Computed values

According to PBEsol, Ag2PtCl6 (Fm-3m) (remark: doubtful) has an orientationally averaged electronic relative permittivity εr,∞ of 5.085 and a polarization-averaged long-wavelength refractive index of 2.255.
At the the Bethe-Salpeter equation (on r2SCAN's bands) level, Lu3SbO6 (#146) (gap: G0W0) shows a BSE-calculated electron–hole binding energy of the lowest-lying spin-singlet exciton of 0.399 eV, a splitting between the lowest singlet and the lowest bright exciton of 0.000 meV, a total oscillator strength per unit volume of the lowest-energy bright exciton of 0.73 per nm³, an oscillator strength f of the lowest-energy bright exciton, maximized over light polarization of 2.2 per nm³ and an energy of the lowest singlet exciton relative to the lowest triplet of 356.7 meV.
In the lab, ZrAl3 (phase not stated) shows a Young's modulus of 196 GPa (phase of the measured sample not explicitly stated). According to PBEsol, L12 zirconium trialuminide (#221) has a density of electronic states g(E) within roughly 0.2 eV on either side of the Fermi level of 0.447 states/eV per atom, a Voigt–Reuss–Hill shear modulus of 71.33 GPa, a Young's modulus (Voigt–Reuss–Hill average) of 175.8 GPa, an elastic tensor component C11 of 189.5 GPa, an elastic tensor component C12 of 69.27 GPa and an elastic tensor component C44 of 79.97 GPa.
According to r2SCAN, Cu2LaP2 (#139) has a theoretical density of 6.39 g/cm³, an energy above the convex hull of competing phases of -6 meV/atom, a cohesive energy of 4.54 eV/atom and a density of states at the Fermi level of 0.30 per eV per atom.
At the r2SCAN level, manganotapiolite (manganese(II) tantalate) shows a maximum local magnetic moment of 4.13 μ_B, a magnetization of 0.00 T and an energy gain of the FM state over the most stable alternative spin configuration of -9 meV per magnetic atom.
In the lab, BP (F-43m) shows a volume of 11.77 Å³/atom (diffraction). According to PBEsol+D3(BJ), zinc-blende BP (F-43m) has an average volume per atom of 11.3 Å3/atom.
According to r2SCAN, Ga3Mn2Th (#191) has a spin polarisation P of the electric current of 15 %, a smallest unscreened plasma frequency for any polarisation direction of 4.07 eV, a largest principal value of the plasma frequency tensor of 4.61 eV, a ρλ product of 13.9 10⁻¹⁶ Ω m², a ρλ along the best axis of 13.3 10⁻¹⁶ Ω m² and a worst-axis ρλ product of 15.1 10⁻¹⁶ Ω m².
At the r2SCAN+rVV10 level, Ba2NBr (#166) shows a total magnetic moment per atom of 0.00 μ_B/atom.
At the PBE+D3(BJ) level, a nanosheet of SnZrS2Se2 (#10) (layer number N = 1) shows an energy of cleavage of 0.37 J/m2.
At the r2SCAN+U level, Fe6ZnO7 (#174) shows a theoretical density of 5.15 g/cm³ and an energy above the convex hull of competing phases of 51 meV/atom.
At the LAK level, AlB2-type hafnium diboride shows a density of electronic states g(E) within roughly 0.4 eV on either side of the Fermi level of 0.086 states/eV per atom.
At the PBEsol level, LiSrTl (P63/mmc) (wavelength: 300, thickness: 10) shows a variation of reflectance R with polarisation at 300 nm of 12 points.
In the lab, SrClF (P4/nmm) shows a volume of 19.74 Å³/atom (diffraction). According to LDA, strontium chloride fluoride (#216) has an average volume per atom of 21.2 Å3/atom.
At the r2SCAN level, Zr6FeSe2 (P-62m) shows a maximum local magnetic moment of 1.62 μ_B, a magnetization of 0.07 T, a spin polarization ratio at the Fermi energy (absolute value) of 31 % and an energy gain of the FM state over the most stable alternative spin configuration of 15 meV per magnetic atom.
According to the learned potential PET-MAD, at its own relaxed structure and not DFT's, LiHgI (Cmcm) has a mean atomic volume of the MLFF-optimized structure of 28.24 Å3/atom, a MLIP formation energy (MLIP-relaxed structures) of -0.890 eV/atom and a MLIP energy above competing phases (MLIP-relaxed structures) of 41 meV/atom.
At the PBE level, ordered Ge0.25Si0.75 (#115) (biaxially strained by +2.4% in the (110) plane) shows an average volume per atom of 21.9 Å3/atom.